Simulation summary

CdRa2B6O12 (space group No. 148) by HSE06 => calculated min. direct gap 6.45 eV, calculated band gap including spin-orbit coupling 6.02 eV, calculated lowest direct bandgap including spin-orbit interaction 6.39 eV
BeBrCl (space group No. 46) by HSE06 => calculated min. direct gap 7.07 eV, calculated band gap including spin-orbit coupling 7.01 eV
CaLa2FeO6 (space group C2/m) by HSE06 => calculated min. direct gap 2.37 eV
AgLuSe2 (space group No. 164) by HSE06 => calculated min. direct gap 2.61 eV, calculated band gap including spin-orbit coupling 1.89 eV, calculated lowest direct bandgap including spin-orbit interaction 2.53 eV
C6H14N4S2 (space group No. 2) by HSE06 => calculated min. direct gap 5.60 eV, calculated band gap including spin-orbit coupling 5.56 eV
Bi2Ga4O9 (space group Pbam) by LDA => calculated min. direct gap 2.82 eV [lab value: band gap 2.75 eV (powder)]
SrBi2Nb2O9 (space group Cmc21) by HSE06 => calculated min. direct gap 3.64 eV, calculated band gap including spin-orbit coupling 3.67 eV [lab value: band gap 3.43 eV (orthorhombic), band gap 3.43 eV (powder, UV-visible absorption edge)]
PtTl2F5 (space group No. 71) by HSE06 => calculated min. direct gap 2.58 eV
C24H44Cu2O10 (space group No. 2) by HSE06 => calculated min. direct gap 4.12 eV
ScNaRb2I6 (space group No. 225) by HSE06 => calculated min. direct gap 3.35 eV, calculated band gap including spin-orbit coupling 3.13 eV, calculated lowest direct bandgap including spin-orbit interaction 3.13 eV
InTl3Rb2Br6 (space group No. 12) by HSE06 => calculated min. direct gap 2.97 eV, calculated band gap including spin-orbit coupling 2.81 eV, calculated lowest direct bandgap including spin-orbit interaction 2.83 eV
24R-SiC by HSE06 => calculated min. direct gap 3.81 eV [lab value: SiC (3C, F-43m): smallest direct gap 5.8 eV (X5v-X1c critical point transition, assigned with band calculation, reflectivity)]
NbAgO3 (space group No. 148) by r2SCAN => calculated min. direct gap 2.76 eV [lab value: NbAgO3 (Pbcm): band gap 2.8 eV (polycrystal, UV-vis absorption)]
SnRb2I2Br4 (space group No. 139) by HSE06 => calculated min. direct gap 1.52 eV, calculated band gap including spin-orbit coupling 1.33 eV, calculated lowest direct bandgap including spin-orbit interaction 1.33 eV
NaNi4P3O12 (space group No. 58) by r2SCAN+U => calculated min. direct gap 3.69 eV
PdBaO2 (space group No. 63) by HSE06 => calculated min. direct gap 2.61 eV, calculated band gap including spin-orbit coupling 2.42 eV